Calculated properties

r²SCAN gives La2Pd2Pt4Si (I4/mmm) a principal EFG component Vzz at the La site of -5.05 ×10²¹ V/m², an asymmetry parameter of the electric field gradient at La of 0.00, an unsigned quadrupole coupling constant (QCC) of La of 25.2 MHz, a highest La NQR frequency of 5.39 MHz, a principal EFG component Vzz at the Pd site of -6.69 ×10²¹ V/m² and an asymmetry parameter of the electric field gradient at Pd of 0.00.

r2SCAN with spin–orbit coupling gives Zr2Fe3Co (R-3m) an orbital magnetic moment of cobalt with spins along c of 0.079 μB and an orbital magnetic moment of cobalt with spins along the a axis of 0.070 μB.

HSE06 predicts that TiIrRhCd (F-43m) has a mean density of states in a window of roughly ±0.2 eV centred on EF of 0.110 states/eV per atom.

r2SCAN+rVV10 predicts that La6As2TeS3 (C2/m) has a G-modulus of 42.0 GPa, an elastic modulus (E) of 106 GPa, a Poisson's coefficient ν of 0.27, a calculated density of 5.97 g/cm^3, a bulk modulus B of 76.1 GPa and a universal anisotropy factor AU of 1.7.

r²SCAN predicts that TiV4Ga (Cmmm) has a formation energy of -0.14 eV per atom.

r2SCAN with spin–orbit coupling gives n-type carriers in Sc2Rh5GeB2 (P4/mbm) (remark: The undoped crystal's own electrons and holes change the coefficient by 10 μV/K or more up to 10²¹ per cm³ at 300 K, up to 10²¹ at 600 K and up to 10²¹ at 900 K, and the second set's often at heavier doping and lower temperature too. Those values hang on the overlap, and on giving electrons and holes the same relaxation time. r2SCAN can close a real gap. HSE06 gives these bands no gap) a Seebeck coefficient at 300 K and a carrier concentration of 1e+18 cm⁻³ of -13 μV K⁻¹, a Seebeck coefficient at 300 K and a carrier concentration of 1e+19 cm⁻³ of -13 μV K⁻¹, a Seebeck coefficient at 300 K and a carrier concentration of 1e+20 cm⁻³ of -13 μV K⁻¹ and a Seebeck coefficient at 300 K and a carrier concentration of 1e+21 cm⁻³ of -11 μV K⁻¹.

r²SCAN predicts that Ti6CuGa (P4/mmm) has a ρλ figure of merit along the worst transport axis of 28.5 ×10⁻¹⁶ Ω m².

r2SCAN+rVV10 gives Cs2Sc2TiS6 (C2/m) a formation energy of -1.90 eV per atom.

r²SCAN gives La3Ag2Zn7 (R-3m) a principal EFG component Vzz at the Ag site of -5.27 ×10²¹ V/m² and an asymmetry parameter of the electric field gradient at Ag of 0.00.

r2SCAN+rVV10 gives Cu2HgSnTe3Se (Cm) (at 300 K) a lattice contribution to the thermal conductivity along a within one grain of size 100 nm of 1.4 W/m·K, a κL along b in a single 100 nm grain of 1.3 W/m·K and a κL ∥ c (within one 100 nm grain) of 1.0 W/m·K.

r2SCAN+U gives MgMnSbO6 (P-31c) (at 300 K) a median mean free path of heat-carrying phonons of 28 nm, a median group speed of heat-conducting phonon modes of 3.5 km/s and a median τ of heat-carrying phonons of 8.1 ps.

r²SCAN gives ZnMo2O7 (P21) an avg. Bader vol. (Zn) of 10.9 Å³, an avg. Bader vol. (Mo) of 10.6 Å³ and an avg. Bader vol. (O) of 16.7 Å³.

r2SCAN with spin–orbit coupling gives Li4CdO3 (R-3m) a spin splitting of the valence band of 0.00 meV, an α (VB spin splitting) of 0.00 eV Å, a spin splitting ΔCB of 0.00 meV and a SOC-induced spin-splitting parameter α (conduction band) of 0.00 eV Å.

r2SCAN+rVV10 with HSE06 band edges predicts that Fm-3m Al(111) on P-3m1 CaO2H2(0001) (remark: this method failed a lab check: a barrier's change between two metals on one substrate) has an n-type barrier height of 3.80 eV and a p-type barrier height of 2.34 eV.

r2SCAN+rVV10 predicts that CsAg3Se2 (P-3m1) has a volume of 31.4 Å³ per atom. As measured, CsAg3Se2 (C2/m) has a volume of 26.02 Å³/atom (diffraction).

r²SCAN gives Ba2SmReO6(110) (Fm-3m) (top layer 2 O, then Ba2SmReO2) a direction-averaged surface stress (tensile positive) of -0.1 N/m.